First-principles data

SnInHf$_{4}$C$_{2}$ in P-6m2, No. 187
functional: r²SCAN
remark: metallic, and in good metals electrons carry most of the heat
electronic thermal conductivity LσT at 300 K (Wiedemann–Franz): 39 W/m-K
B/G ratio: 1.44
longitudinal sound velocity: 4.89 km s⁻¹
transverse acoustic velocity: 2.94 km s⁻¹
mean sound velocity v$_{m}$: 3.25 km s⁻¹
Θ$_{D}$: 373 K
minimum lattice thermal conductivity: 0.89 W/m-K

PbPd$_{2}$Tm$_{2}$ in P4/mbm, No. 127
functional: r²SCAN
remark: metallic, and in good metals electrons carry most of the heat
electronic thermal conductivity LσT at 300 K (Wiedemann–Franz): 30 W/m-K
B/G ratio: 2.94
longitudinal sound velocity: 3.44 km s⁻¹
transverse acoustic velocity: 1.66 km s⁻¹
mean sound velocity v$_{m}$: 1.87 km s⁻¹
Θ$_{D}$: 200 K
minimum lattice thermal conductivity: 0.49 W/m-K

Pd7P3 in R-3
functional: r²SCAN
remark: metallic, and in good metals electrons carry most of the heat
PBEsol Wiedemann-Franz electronic thermal conductivity κ$_{el}$ at 300 K: 11 W/m-K
B/G ratio: 5.62
longitudinal sound velocity: 4.62 km s⁻¹
transverse acoustic velocity: 1.75 km s⁻¹
mean sound velocity v$_{m}$: 1.99 km s⁻¹
Θ$_{D}$: 241 K
minimum lattice thermal conductivity: 0.75 W/m-K

trinickel nitride in P6$_{3}$22, No. 182, at 300 K
functional: r²SCAN
remark: metallic, and in good metals electrons carry most of the heat; the lattice part leaves out scattering by electrons, so may be too high
electronic thermal conductivity LσT at 300 K (Wiedemann–Franz): 26 W/m-K
κ$_{L}$,a: 5.6 W/m-K
lattice thermal conductivity along the b axis: 5.6 W/m-K
c-axis phonon thermal conductivity k$_{ph}$: 7.9 W/m-K

Cu$_{8}$Pd in I4/mmm, No. 139
functional: r²SCAN
remark: metallic, and in good metals electrons carry most of the heat
electronic thermal conductivity LσT at 300 K (Wiedemann–Franz): 300 W/m-K
B/G ratio: 2.85
longitudinal sound velocity: 5.06 km s⁻¹
transverse acoustic velocity: 2.47 km s⁻¹
mean sound velocity v$_{m}$: 2.78 km s⁻¹
Θ$_{D}$: 363 K
minimum lattice thermal conductivity: 1.1 W/m-K

A15 elemental iron
functional: r²SCAN
remark: metallic, and in good metals electrons carry most of the heat
PBEsol Wiedemann-Franz electronic thermal conductivity κ$_{el}$ at 300 K: 24 W/m-K
B/G ratio: 2.32
longitudinal sound velocity: 5.83 km s⁻¹
transverse acoustic velocity: 3.05 km s⁻¹
mean sound velocity v$_{m}$: 3.41 km s⁻¹
Θ$_{D}$: 444 K
minimum lattice thermal conductivity: 1.3 W/m-K
experimental value: Fe (Im-3m): longitudinal speed of sound = 5920 m/s (acoustic wave velocities), mean speed of sound = 3.47 km/s (polycrystal, 300 K, nuclear resonant inelastic X-ray scattering), Debye temperature = 467 K (bulk Fe, approximate value); Fe (α, Im-3m): transverse speed of sound = 3.24 km/s (298 K)

Bi$_{2}$CoHf$_{6}$ in P-62m, No. 189
functional: r²SCAN
remark: metallic, and in good metals electrons carry most of the heat
electronic thermal conductivity LσT at 300 K (Wiedemann–Franz): 9.1 W/m-K
B/G ratio: 1.83
longitudinal sound velocity: 3.95 km s⁻¹
transverse acoustic velocity: 2.22 km s⁻¹
mean sound velocity v$_{m}$: 2.47 km s⁻¹
Θ$_{D}$: 266 K
minimum lattice thermal conductivity: 0.61 W/m-K

Y3RhAu2In3 in P-62m
functional: r²SCAN
remark: metallic, and in good metals electrons carry most of the heat
κ$_{e}$ at 300 K (Wiedemann–Franz, PBEsol+SOC): 13 W/m-K
B/G ratio: 2.37
longitudinal sound velocity: 4.07 km s⁻¹
transverse acoustic velocity: 2.11 km s⁻¹
mean sound velocity v$_{m}$: 2.37 km s⁻¹
Θ$_{D}$: 251 K
minimum lattice thermal conductivity: 0.58 W/m-K

CuRh$_{2}$Ba in R-3m, No. 166
functional: r²SCAN
remark: metallic, and in good metals electrons carry most of the heat
electronic thermal conductivity LσT at 300 K (Wiedemann–Franz): 13 W/m-K
B/G ratio: 2.53
longitudinal sound velocity: 4.10 km s⁻¹
transverse acoustic velocity: 2.08 km s⁻¹
mean sound velocity v$_{m}$: 2.33 km s⁻¹
Θ$_{D}$: 245 K
minimum lattice thermal conductivity: 0.57 W/m-K

CuRhMg$_{4}$ in P4/mmm, No. 123
functional: r²SCAN
remark: metallic, and in good metals electrons carry most of the heat
electronic thermal conductivity LσT at 300 K (Wiedemann–Franz): 130 W/m-K
B/G ratio: 1.44
longitudinal sound velocity: 5.49 km s⁻¹
transverse acoustic velocity: 3.30 km s⁻¹
mean sound velocity v$_{m}$: 3.65 km s⁻¹
Θ$_{D}$: 421 K
minimum lattice thermal conductivity: 1.0 W/m-K

Ni$_{2}$ScSi$_{3}$ in I4/mmm, No. 139
functional: r²SCAN
remark: metallic, and in good metals electrons carry most of the heat
PBEsol Wiedemann-Franz electronic thermal conductivity κ$_{el}$ at 300 K: 30.00 W/m-K
Debye sound velocity: 4.60 km s⁻¹
maximum sound velocity over all directions: 7.68 km s⁻¹
minimum sound velocity over all directions: 3.67 km s⁻¹
polycrystalline acoustic impedance: 35.7 MRayl
minimum lattice thermal conductivity at 300 K (Cahill model): 1.20 W/m-K

Zn$_{3}$Au$_{2}$Ni in P4/mmm, No. 123
functional: r²SCAN
remark: metallic, and in good metals electrons carry most of the heat
electronic thermal conductivity LσT at 300 K (Wiedemann–Franz): 81 W/m-K
B/G ratio: 5.12
longitudinal sound velocity: 3.81 km s⁻¹
transverse acoustic velocity: 1.50 km s⁻¹
mean sound velocity v$_{m}$: 1.70 km s⁻¹
Θ$_{D}$: 209 K
minimum lattice thermal conductivity: 0.64 W/m-K